Calculated properties

r2SCAN meta-GGA predicts that monoclinic MgZr$_3$P$_4$ (P2/c, #13) has a heat of formation of -1.3 eV per atom.

r2SCAN+rVV10 gives monoclinic C$_4$H$_6$CaN$_6$O$_8$P$_2$ (P2$_1$/c, #14) a Ca-projected mean phonon frequency of 234 1/cm, a C-projected mean phonon frequency of 996 1/cm, a P-projected mean phonon frequency of 613 1/cm, an O-projected mean phonon frequency of 496 1/cm, a N-projected mean phonon frequency of 734 1/cm and a H-projected mean phonon frequency of 1711 1/cm.

r2SCAN+rVV10 gives hexagonal Be(0001)/rock-salt MgO(100) (remark: this method failed a lab check: work of separation) a work per unit area to separate the interface into two free surfaces of 0.65 J/m².

HSE06 hybrid DFT predicts that Sn$_\text{In}$ in tetragonal AgZn$_2$InTe$_4$ (I-42m, #121) has a (+1/0) defect level above the top of the valence band of 1.13 eV, a (+1/0) defect level below the bottom of the conduction band of 0.40 eV, a (0/−1) defect level above the top of the valence band of 1.42 eV and a (0/−1) defect level below the bottom of the conduction band of 0.11 eV.

HSE06+D3 gives rhombohedral ScCl$_3$ (R-3, #148) a volume of 25 Å³/atom. Measurements on ScCl3 (R-3) find a volume of 26.11 Å³/atom (293 K, diffraction).

HISS predicts that tetragonal HfIn$_2$Tl (I-4m2, #119) has a lowest ω$_{opt}$(Γ) (< 0 if imaginary) of 52.28 1/cm.

r2SCAN+rVV10 gives hexagonal ordered Ga$_{0.5}$Al$_{0.5}$Te (P-6m2, #187) a mean net atomic charge of Ga from Bader analysis of 0.49 e and a mean net atomic charge of Te from Bader analysis of -0.92 e.

HSE06+SOC predicts that electrons in monoclinic AgCdAlTe$_3$ (Cm, #8) has a max. power factor/τ (Seebeck magnitude ≥ 100 μV/K, T = 300 K) of 1.5 ×10¹⁰ W/(m K² s) and a max. power factor/τ (Seebeck magnitude ≥ 100 μV/K, T = 600 K) of 24 ×10¹⁰ W/(m K² s).

HSE06 hybrid DFT predicts that Cu3V2F12·12H2O (P-1) has a calculated minimum vertical gap between the valence and conduction bands of 2.96 eV.

r2SCAN meta-GGA predicts that tetragonal Zr$_5$AlPb$_2$ (I4/mcm, #140) has an EFG V$_{zz}$ (Al) of 1.52 ×10²¹ V/m², an asymmetry parameter η of the Al EFG tensor of 0.00, an Al NQCC (absolute value) of 5.40 MHz, a max. NQR freq. (Al) of 1.62 MHz, an EFG V$_{zz}$ (Pb) of 24.9 ×10²¹ V/m² and an asymmetry parameter η of the Pb EFG tensor of 0.87.

HSE06 hybrid DFT predicts that V$_\text{La}$ in orthorhombic La$_4$Bi$_2$S$_9$ (Pnma, #62) (Wyckoff site 4c, atomic coordinates 0.32, 0.25, 0.27) has a (+3/+1) defect level above the top of the valence band of 0.49 eV, a (+3/+1) defect level below the bottom of the conduction band of 1.22 eV, a (+1/−1) defect level above the top of the valence band of 0.75 eV, a (+1/−1) defect level below the bottom of the conduction band of 0.95 eV, a (−1/−3) defect level above the top of the valence band of 0.83 eV and a (−1/−3) defect level below the bottom of the conduction band of 0.88 eV.

HSE06 hybrid DFT gives the (11-20) surface of Tl2Pb(SeO4)2 (R-3m) (ending in 2 O over Tl2PbSe2O4, from the bulk band edges) a valence band maximum below the vacuum level of 7.7 eV.

r2SCAN meta-GGA gives tetragonal Ca$_2$PdH$_6$ (I4/mmm, #139) an interband ε$_2$ at 3 eV of 2.4 and an interband ε$_2$ at 5 eV of 2.3.

DFT (PBEsol) gives monoclinic Zn$_3$Sb$_2$ (C2/m, #12) ((010) biaxial strain, ε = +2.4%) a volume of 25 Å³/atom.

SG4 predicts that rhombohedral ordered Cd$_{0.5}$Zn$_{0.5}$S$_{0.75}$Te$_{0.25}$ (R3m, #160) ((0001) biaxial strain, ε = -2%) has a lowest ω$_{opt}$(Γ) (< 0 if imaginary) of 17.63 1/cm.

r2SCAN with HSE06 band edges gives the Bi–AlSb(110) interface (remark: this method failed a lab check: a barrier's change between two contacts on one III–V crystal; this method failed a lab check: a barrier's change between two nitrides or other such compounds on Si or Ge) a Schottky barrier Φ$_n$ of 1.04 eV and a Schottky barrier Φ$_p$ of 0.54 eV.

r2SCAN meta-GGA gives hexagonal Hf$_6$PdIn$_2$ (P-62m, #189) a Re ε$_r$ at 633 nm wavelength of 3.2 and an imaginary part of the dielectric constant at a wavelength of 633 nm of 20.

r2SCAN+U predicts that monoclinic Ni$_2$PtF$_8$ (C2/m, #12) has a nickel 3d occupation number per atom of 8.1, an occupied Ni 3d band center relative to the valence band maximum of -2.18 eV, a platinum 5d occupation number per atom of 7.4, an occupied Pt 5d band center relative to the valence band maximum of -3.16 eV, a fluorine 2p occupation number per atom of 5.6 and an occupied F 2p band center relative to the valence band maximum of -3.48 eV.

r2SCAN+U gives tetragonal Li$_6$FeBr$_8$ (I4/mmm, #139) a mean Fe spin magnetic moment including the spin polarization it induces of 4 μ_B.

DFT (PBEsol) gives Cd2Mg4S3Se3 (P3m1) a heat of formation of -1.1 eV per atom.

r2SCAN meta-GGA gives hexagonal YAu$_5$ (P-62m, #189) a density of states at the Fermi level with spin-orbit coupling of 0.42 per eV per atom.

r2SCAN+D3(BJ) gives orthorhombic SeO$_2$ (Pmc2$_1$, #26) (+2% [010] uniaxial strain) a volume of 14 Å³/atom. In the lab, unstrained SeO2 (P42/mbc) shows a volume of 14.65 Å³/atom (173 K, diffraction).

r2SCAN meta-GGA predicts that tetragonal AuI (P4$_2$/ncm, #138) has a cohesive energy (E$_c$) of 2.43 eV per atom. Experiment gives AuI (P42/ncm) a cohesive energy of 501 kJ/mol, or 2.6 eV per atom (heats of formation).

r2SCAN+rVV10 predicts that tetragonal WB(001)/cubic TiN(100) has a work per unit area to separate the interface into two free surfaces of 3.37 J/m², a shortest interatomic distance across the interface of 2.15 Å and a ΔΦ (WB relative to TiN) of 1.90 eV.